Values from experiment

LiNiPO4 (Pnma, Z = 4, powder X-ray diffraction) by measurement -> unit cell volume 275 Å³
Ba5Co5ClO13 (P63/mmc, Z = 2, diffraction) by measurement -> unit cell volume 676.4 Å³
AgCrSe2 (hexagonal delafossite-type, polar R3m, R3m, hexagonal axes, 12 atoms per cell, 300 K, hexagonal setting, powder X-ray diffraction) by measurement -> unit cell volume 249.3 Å³
NbNi2BO6 (Pnma, 40 atoms per cell, diffraction) by measurement -> unit cell volume 389.2 Å³
CoAl2O4 (spinel, Fd-3m, 56 atoms per cell) by measurement -> unit cell volume 530.5 Å³
CsGdP4O12 (P21/c, Z = 4, 292 K, diffraction) by measurement -> unit cell volume 989.1 Å³
Mo5SiB2 (I4/mcm, 32 atoms per cell) by measurement -> unit cell volume 402 Å³
LaSnPt (Pnma, Z = 4, powder X-ray diffraction) by measurement -> unit cell volume 283.4 Å³
Sr3MgNb2O9 (P-3m1, 15 atoms per cell, powder X-ray diffraction) by measurement -> unit cell volume 194 Å³
BaGd2Mn2O7 (P42/mnm, Z = 4, diffraction) by measurement -> unit cell volume 632.2 Å³
GeO2 (trigonal, P3121, Z = 3) by measurement -> unit cell volume 121.6 Å³
AuIn2 (fluorite type, Fm-3m, 12 atoms per cell) by measurement -> unit cell volume 276.5 Å³
Ce2TeO2 (I4/mmm, 10 atoms per cell, X-ray diffraction) by measurement -> unit cell volume 215.7 Å³
PbTiO3 (cubic, Pm-3m, Z = 1) by measurement -> unit cell volume 62.57 Å³
TiBe12 (ThMn12 type, I4/mmm, 26 atoms per cell) by measurement -> unit cell volume 227.2 Å³
SmRh2Si2 (tetragonal ThCr2Si2-type, I4/mmm, 10 atoms per cell, powder X-ray diffraction) by measurement -> unit cell volume 165.1 Å³
Dy2O2Bi (ThCr2Si2 type, I4/mmm, 10 atoms per cell, polycrystal, nominal O amount 1.3, powder XRD Rietveld) by measurement -> unit cell volume 200.1 Å³
K2Gd2As2Se9 (Pnma, 120 atoms per cell, 292 K, diffraction) by measurement -> unit cell volume 3255 Å³
Er3Al5O12 (garnet, Ia-3d, 160 atoms per cell) by measurement -> unit cell volume 1712 Å³
Zn2SiH2O5 (Imm2, 40 atoms per cell, diffraction) by measurement -> unit cell volume 461.3 Å³
Mg2Ge (C1, Fm-3m, 12 atoms per cell) by measurement -> unit cell volume 258.5 Å³
LaVO4 (I41/amd, Z = 4, X-ray diffraction) by measurement -> unit cell volume 363.8 Å³
Mn4Nb2O9 (P-3c1, Z = 2, powder, 295 K, X-ray diffraction) by measurement -> unit cell volume 351.6 Å³
PrZn (B2, Pm-3m, Z = 1) by measurement -> unit cell volume 50.33 Å³
Ca3Al2O6 (Pm-3m, 33 atoms per cell, diffraction) by measurement -> unit cell volume 443.1 Å³
KH2C3BrO3 (P21/c, Z = 4, 293 K, diffraction) by measurement -> unit cell volume 542.8 Å³
PbSe (Fm-3m, Z = 4) by measurement -> unit cell volume 229.7 Å³
FeS (tetragonal, P4/nmm, Z = 2) by measurement -> unit cell volume 67.92 Å³
NaU2B10O24 (P32, Z = 3, 293 K, diffraction) by measurement -> unit cell volume 1276 Å³
Fe4N (P-43m, Z = 1, diffraction) by measurement -> unit cell volume 54.44 Å³
La2Sb (I4/mmm, Z = 4, diffraction) by measurement -> unit cell volume 387.8 Å³
TbVO4 (I41/amd, 24 atoms per cell, diffraction) by measurement -> unit cell volume 322.6 Å³